DFT results

1. AlB2-type HfB2 (P6/mmm), +3% uniaxial strain along [1-100]: MACE-MPA-0 (machine-learned potential) V/N 10.2 Å3/atom [measured: unstrained HfB2 (P6/mmm): volume = 9.90 Å³/atom (diffraction)]
2. OsOCl<sub>2</sub> (Immm, no. 71): r2SCAN+rVV10 V<sub>zz</sub>(O) 2.98 ×10²¹ V/m², EFG asymmetry parameter η at the O site 0.06, O quadrupolar coupling constant C<sub>Q</sub> (absolute value) 1.85 MHz, max. NQR freq. (O) 0.554 MHz, V<sub>zz</sub>(Cl) -19.9 ×10²¹ V/m², EFG asymmetry parameter η at the Cl site 0.51
3. SrCo(SO<sub>4</sub>)<sub>2</sub> (R-3, no. 148): r2SCAN+U magnetization 0.25 T
4. RbTlCl<sub>2</sub>F<sub>2</sub> (Cmcm, no. 63): r2SCAN+rVV10 ΔE<sub>hull</sub> 9 meV atom⁻¹, atomisation energy per atom 3.21 eV per atom, theoretical density 4.38 g/cc, spin-orbit-corrected formation energy per atom -1.924 eV per atom
5. C<sub>13</sub>H<sub>20</sub>BNO<sub>2</sub> (P-1, no. 2): r2SCAN+rVV10 shifted to the HSE06 gap refractive index at 589 nm in a direction 49° from the a axis 1.59, refractive index for 589 nm light polarised at an angle of 6° to the b-axis 1.73, index of refraction at 589 nm for light polarized 46° from the c-axis 1.76
6. HfTiNi<sub>2</sub>Sn<sub>2</sub> (Pm, no. 6): r²SCAN E<sub>form</sub> -0.62 eV per atom
7. NiP2Se6 (C2): r2SCAN+rVV10 V<sub>zz</sub>(Ni) 2.91 ×10²¹ V/m², EFG asymmetry parameter η at the Ni site 0.17, Ni quadrupolar coupling constant C<sub>Q</sub> (absolute value) 11.4 MHz, max. NQR freq. (Ni) 5.73 MHz, V<sub>zz</sub>(P) -0.69 ×10²¹ V/m², EFG asymmetry parameter η at the P site 0.33
8. CeRhAs (Pnma): HSE06 calculated energy band gap 0.00 eV
9. Cu<sub>3</sub>Sn (P6<sub>3</sub>/mmc, no. 194), +2.25% shear strain between [1-100] and [11-20]: PET-OMAD-S (machine-learned potential) lowest optical phonon frequency at Γ (imaginary shown as negative) 90.01 cm-1
10. Ir<sub>3</sub>Ru (Pm-3m, no. 221): HSE06 calculated energy band gap 0.00 eV
11. PtCs2Cl4F2 (I4/mmm): r2SCAN+rVV10 shifted to the HSE06 gap static refractive index n(0) 1.80, optical permittivity ε<sub>opt</sub> 3.25, n(589 nm) 1.85, optical birefringence (λ → ∞) 0.166, birefringence Δn at 589 nm 0.201, Abbe number 23
12. InNbO<sub>4</sub> (P2/c, no. 13): optB86b-vdW E<sub>form</sub> -2.41 eV per atom
13. SiSe<sub>2</sub> (I-42d, no. 122), Si self-interstitial: r2SCAN+rVV10 with HSE06 band edges (2+/0) level relative to the valence band maximum 1.39 eV, (2+/0) level's depth below the conduction band minimum 1.89 eV, (0/-) level relative to the valence band maximum 1.76 eV, (0/-) level's depth below the conduction band minimum 1.52 eV, (-/2-) level relative to the valence band maximum 2.36 eV, (-/2-) level's depth below the conduction band minimum 0.92 eV
14. Sr<sub>2</sub>Ir<sub>4</sub>SnSb<sub>3</sub> (P-4m2, no. 115): r²SCAN nearest-neighbour bond length d(Ir–Sb) 2.60 Å, nearest-neighbour bond length d(Ir–Sn) 2.65 Å, nearest-neighbour bond length d(Sr–Sb) 3.42 Å
15. C<sub>30</sub>H<sub>26</sub>Cu<sub>3</sub>N<sub>4</sub>O<sub>10</sub> (P-1, no. 2): r2SCAN+rVV10 elastic stiffness C45 -2.7 GPa, elastic stiffness C46 -0.1 GPa, elastic stiffness C56 2.0 GPa
16. Sc2RuCu2 (I4/mmm): r²SCAN V/N 15.5 Å3/atom
17. SrCa<sub>2</sub>BN<sub>3</sub> (P4/mmm, no. 123), p-type carriers: r2SCAN + SOC (remark: The undoped crystal's own electrons and holes change the coefficient by 10 μV/K or more up to 10¹⁹ per cm³ at 600 K and up to 10¹⁹ at 900 K, and the second set's often at heavier doping and lower temperature too. Those values, of which some even have their sign reversed, hang on the gap, and on giving electrons and holes the same relaxation time. r2SCAN usually makes a gap too narrow. HSE06 gives these bands a gap of 0.87 eV) (PF/τ)_max (300 K) 11 ×10¹⁰ W/(m K² s), (PF/τ)_max (600 K) 25 ×10¹⁰ W/(m K² s), (PF/τ)_max (900 K) 37 ×10¹⁰ W/(m K² s)
18. CaCuSF (P4/nmm, no. 129), H at an interstitial site: r2SCAN with HSE06 band edges number of unpaired spins in charge state +1 0.00, number of unpaired spins in charge state 0 1, number of unpaired spins in charge state -1 0.00
19. Ni<sub>2</sub>Ag<sub>3</sub> (Immm, no. 71), on the lattice of Ni2Cu3: AM05+SOC calculated energy band gap 0.00 eV
20. PbBeF<sub>4</sub> (Pnma, no. 62): r2SCAN+rVV10 mean Pb Bader volume 21.4 Å³, mean Be Bader volume 1.3 Å³, mean F Bader volume 14.7 Å³
21. CuAl (Pnma): r²SCAN calculated energy band gap 0.00 eV [measured: CuAl (C2/m): band gap = 0 eV (metallic, no gap)]
22. Pd<sub>3</sub>AuSb<sub>8</sub> (R-3, no. 148): r²SCAN ρλ along the worst axis 29.1 ×10⁻¹⁶ Ω m²
23. Na<sub>2</sub>Y<sub>2</sub>PaS<sub>6</sub> (C2/m, no. 12): r2SCAN+rVV10 magnetization 0.043 T
24. Pb<sub>2</sub>Zn<sub>5</sub>S<sub>5</sub>Te<sub>2</sub> (R3m, no. 160), on the lattice of Cd2Zn5S5Te2: r²SCAN (remark: without LO-TO splitting) highest optical phonon frequency at Γ 375 cm-1
25. Y4CNS2 (P-3m1): r²SCAN interband part of Im ε(ω) at a photon energy of 0.5 eV 6.8, interband part of Im ε(ω) at a photon energy of 0.75 eV 5.1, interband part of Im ε(ω) at a photon energy of 1 eV 0.06, interband part of Im ε(ω) at a photon energy of 1.25 eV 0.42, interband part of Im ε(ω) at a photon energy of 1.5 eV 2.2, interband part of Im ε(ω) at a photon energy of 2 eV 4.5
26. C<sub>10</sub>H<sub>8</sub>CoN<sub>14</sub> (C2/c, no. 15): HSE06 calculated energy band gap 3.46 eV
27. LiSrIrF6 (P312): r²SCAN ΔE<sub>hull</sub> 41 meV atom⁻¹, atomisation energy per atom 4.57 eV per atom, theoretical density 5.26 g/cc, spin-orbit-corrected formation energy per atom -2.827 eV per atom
28. cubic GaP, P-site Te next to P-site O: HSE06 net spin moment at charge +2 0 μ_B
29. HfRuIBr<sub>5</sub> (Cm, no. 8): HSE06+D3 (remark: doubtful: the cell and its end members may not have kept one structure) energy of mixing ΔE<sub>mix</sub> (reference states: HfRuI<sub>6</sub> and HfRuBr<sub>6</sub>, both in space group P-31m) 2.161 meV atom⁻¹
30. Co<sub>2</sub>NiGa<sub>8</sub> (Cmmm, no. 65): r²SCAN 450 nm reflectance 49 %, 550 nm reflectance 45 %, 633 nm reflectance 49 %, 650 nm reflectance 50 %
31. Ir<sub>5</sub>CoAl<sub>4</sub> (P4/mmm, no. 123): vdW-DF-C09 DOS within ~0.2 eV of E<sub>F</sub> 0.538 states/eV per atom, spin polarization near the Fermi level -59.63 %, max. atomic spin moment m<sub>s</sub> 1.942 μ_B
32. La<sub>2</sub>Zn<sub>2</sub>Ga (Cmmm, no. 65): r²SCAN E<sub>form</sub> -0.46 eV per atom